First-principles data

We ran r2SCAN on Rb₃TeO₄F (P-43m, No. 215) and found that its gap slope with pressure is 16.8 meV/GPa, its calculated gap slope with log volume is -0.46 eV, its calculated least direct gap slope with log volume is -0.46 eV and its hydrostatic bulk modulus is 27.5 GPa.
We ran r2SCAN+U on ZrVF6 (Fm-3m) and found that its gap slope with pressure is -47.7 meV/GPa, its calculated gap slope with log volume is 3.90 eV, its calculated least direct gap slope with log volume is 3.51 eV, its log moment slope with log volume is 0.10 and its hydrostatic bulk modulus is 81.8 GPa.
We ran r2SCAN on chromatite (CaCrO₄) and found that its gap slope with pressure is -7.8 meV/GPa, its calculated gap slope with log volume is 0.61 eV, its calculated least direct gap slope with log volume is 0.61 eV and its hydrostatic bulk modulus is 78.4 GPa. When it is measured, the bulk modulus is 103.7 GPa (powder, energy-dispersive X-ray diffraction in a diamond anvil cell).
When 3C-SiC is calculated with r2SCAN, the gap slope with pressure is -2.9 meV/GPa, the calculated gap slope with log volume is 0.67 eV, the calculated least direct gap slope with log volume is -1.28 eV and the hydrostatic bulk modulus is 227 GPa. Experimentally, SiC (F-43m) has a pressure slope of the gap of -4 meV/GPa (3C, indirect gap, initial slope at zero pressure, corrected for TO(X) phonon shift, optical absorption) and a bulk modulus of 224 GPa (β (cubic)).
When InSbO₄ (P2₁/c, No. 14) is calculated with r2SCAN, the gap slope with pressure is 54.9 meV/GPa, the calculated gap slope with log volume is -9.72 eV, the calculated least direct gap slope with log volume is -9.72 eV and the hydrostatic bulk modulus is 177 GPa.
We ran r2SCAN+rVV10 on LiC3O3N3H3Cl (R3m) and found that its gap slope with pressure is -12.7 meV/GPa, its calculated gap slope with log volume is 0.32 eV, its calculated least direct gap slope with log volume is 0.20 eV and its hydrostatic bulk modulus is 24.9 GPa.
When ordered Ga₀.₂₅Al₀.₇₅N (Pm, No. 6) is calculated with r2SCAN, the gap slope with pressure is 39.8 meV/GPa, the calculated gap slope with log volume is -8.27 eV, the calculated least direct gap slope with log volume is -8.27 eV and the hydrostatic bulk modulus is 208 GPa.
When SmMnO3 (Pnma) is calculated with r2SCAN+U (remark: 4f levels left out; 4f moments left out), the gap slope with pressure is -42.8 meV/GPa, the calculated gap slope with log volume is 6.82 eV, the calculated least direct gap slope with log volume is 6.71 eV, the log moment slope with log volume is 0.16 and the hydrostatic bulk modulus is 159 GPa. Measurements on it find a bulk modulus of 149 GPa (orthorhombic perovskite, 300 K, synchrotron powder XRD in diamond anvil cell).
When Y3AsO6 (Cmc21) is calculated with r2SCAN, the gap slope with pressure is -31.0 meV/GPa, the calculated gap slope with log volume is 3.72 eV and the hydrostatic bulk modulus is 120 GPa.
We ran r2SCAN on Mg₉Si₅ (R-3c, No. 167) and found that its gap slope with pressure is -9.9 meV/GPa, its calculated gap slope with log volume is 0.62 eV, its calculated least direct gap slope with log volume is 0.58 eV and its hydrostatic bulk modulus is 62.2 GPa.
When Na₂Cd₂TeO₆ (C2/m, No. 12) is calculated with r2SCAN, the gap slope with pressure is 40.9 meV/GPa, the calculated gap slope with log volume is -2.31 eV, the calculated least direct gap slope with log volume is -2.15 eV and the hydrostatic bulk modulus is 56.5 GPa.
We ran r2SCAN+rVV10 on Cs₂CoS₂ (Ibam, No. 72) and found that its gap slope with pressure is -40.9 meV/GPa, its calculated gap slope with log volume is 1.04 eV, its calculated least direct gap slope with log volume is 0.93 eV, its log moment slope with log volume is 0.18 and its hydrostatic bulk modulus is 25.4 GPa.